Calculated properties

Crystal  Symmetry  System  Functional  Calculated electronic band gap [eV]  lab value
tetragonal LaPdZnGe2  I-4m2  -2% biaxial strain in the (110) plane  HSE06  0.0  -
CaSnO3  Cmcm  -  PBEsol  2.6  CaSnO3 (Pnma): optical gap 4.44 eV (at an unstated temperature)